At the r2SCAN+U level, Nb4VO12 (P1) shows an incompressibility of 90 GPa.
At the r2SCAN+U+rVV10 level, MnAlCl6 (C2) shows a cell volume per atom of 22.7 A^3/atom.
At the r2SCAN+U level, Co4 La1 O12 Sr3 (Pm, No. 6) shows a cell volume per atom of 12.0 A^3/atom.
According to r2SCAN, Ga5 La1 Ni2 (Immm, No. 71) has a bandwidth of hyperbolic dispersion of 0.00 eV and a ⟨ε2^inter⟩ (800–2500 nm) of 32.
According to r2SCAN with HSE06 band edges, Mo on In's site in LiInMo3O8 (P3m1) (remark: further charges may be stable) has an emission FWHM at room temperature for electron capture in charge state +1 of 0.36 eV.
According to r2SCAN, Ca2 Cu1 (Pnma, No. 62) has a temperature coefficient of resistivity at room temperature of 0.35 % per K, a specific electrical resistance at 77 K of 3.2 μΩ·cm, an electrical resistivity ρ at room temperature of a 8 nm wire oriented along the most favourable of the three axes of 31 μΩ·cm, a current-weighted MFP at room temperature of 13 nm, a Drude relaxation time at room temperature of 24 fs and an electronic contribution to the thermal conductivity at room temperature (Wiedemann–Franz law) of 44 W/m-K.
According to HSE06, Cu2 In2 S3 Te1 (C2, No. 5) has a cell volume per atom of 23.6 A^3/atom.
At the r2SCAN+rVV10 level, C5H6AgNO3 (P2_1/c, No. 14) shows an electron band mass of 3.70 m_0.
According to r2SCAN+rVV10, Br9 Cs3 Nb2 (P6_3/mmc, No. 194) (evaluated at temperature T = 300 K) has a lattice thermal conductivity (κl) along [100] of 0.41 W/m-K, a κL,b of 0.41 W/m-K and a κL,c of 0.44 W/m-K.
At the r2SCAN level, B4 Gd1 (P4/mbm, No. 127) shows a principal EFG component Vzz at the Gd site of -4.89 ×10²¹ V/m², a Gd-site field-gradient asymmetry parameter of 0.94, an unsigned quadrupole coupling constant (QCC) of Gd of 150 MHz and a Gd NQR frequency ν_NQR (highest line) of 85.3 MHz.
At the r2SCAN+U level, Cu1 Ni1 O4 Rb2 (Fdd2, No. 43) shows a TMF of 4.6 K and a Curie-Weiss temperature θCW of -4.6 K.
In experiments on La1 Mn1 Si2 (Cmcm), the volume is 18.86 Å³/atom (293 K, diffraction). At the r2SCAN level, La1 Mn1 Si2 (Cmcm, No. 63) shows a cell volume per atom of 19.6 A^3/atom.
According to PBEsol, N4 Nb2 Ta1 V1 (Pmm2, No. 25) has a Debye temperature (elastic) of 754.4 K.
According to PBEsol+DMFT at 600 K with a fixed double counting, Co1 Pd3 S1 (R-3c, No. 167) (double counting: fixed, bands: pbesol, kelvin: 600) has a magnetic-ion PDOS normalized to the total DOS at the poorer DMFT gap edge (0 when the gap is absent or determined by a wide band) of 0.00 %.
At the r2SCAN level, Li2AuSb (F-43m) shows a ⟨V_Bader⟩(Li) of 3.8 Å^3, a ⟨V_Bader⟩(Au) of 30.3 Å^3 and a ⟨V_Bader⟩(Sb) of 32.5 Å^3.
At the r2SCAN+D3(BJ) level, C2H8AtN (C2/m, No. 12) shows a cell volume per atom of 11.7 A^3/atom.
At the r2SCAN level, the (010) face of Nb1 W5 (Cmmm, No. 65) (outermost layer half a layer of NbW, subsurface 2 W) shows a work function Φ of 3.54 eV.
According to r2SCAN, Cr1 F1 Sb2 (I4/mmm, No. 139) has a CIELAB lightness L* of 80, a colour parameter a* of 2, a b* value of 2 and a CIE 1976 a,b chroma of 3.
At the r2SCAN+rVV10 level, the (001) face of Ca(H2PO4)2·H2O (P-1, No. 2) (outermost layer H, subsurface H and O, from the bulk band edges) shows a valence band maximum below the vacuum level of 7.62 eV.
At the r2SCAN level, Ho1 Ru1 Si1 (Pnma, No. 62) shows a holmium 5d density of states at the Fermi energy per eV per holmium atom of 0.73, a ruthenium 4d density of states at the Fermi energy per eV per ruthenium atom of 0.82 and a silicon 3p density of states at the Fermi energy per eV per silicon atom of 0.50.
Experimentally, unstrained CdP2 (P43212) has a highest zone-centre phonon of 465.7 cm⁻¹ (single crystal, infrared reflectance). According to r2SCAN+D3(BJ), CdP2 (Pna21) (-1.5% uniaxial strain along [010]) (remark: without LO-TO splitting) has a highest Γ-point phonon frequency of 472 1/cm.
According to LDA, Cd1 Pb4 S5 (R-3m, No. 166) has a lowest zone-centre optic mode frequency (negative when imaginary) of 36.91 1/cm.
According to r2SCAN, Ni2ZnIn (Fm-3m) has an elastic stiffness C11 of 160 GPa, an elastic stiffness C12 of 146 GPa and an elastic stiffness C44 of 78.1 GPa.
At the HSE06 level, the (V_Hf + Ti_Hf) complex in ferroelectric orthorhombic HfO2 (remark: the host may rearrange around Ti_Hf–v_Hf(0); the host may rearrange around Ti_Hf–v_Hf(-1); Ti_Hf–v_Hf can rearrange into a lower defect) shows a (0/1-) level relative to the valence band maximum of 1.64 eV and a (0/1-) level's depth below the conduction band minimum of 4.44 eV.